First-principles data

When Y2Ti2O7 (Fd-3m) is measured, the C44 is 97.2 GPa (at room temperature, by resonant ultrasound spectroscopy, on a single crystal). With BEEF-vdW, we obtain for pyrochlore Y2Ti2O7 a single-crystal elastic constant C33 of 327 GPa, a single-crystal elastic constant C44 of 91.8 GPa and a single-crystal elastic constant C66 of 91.8 GPa.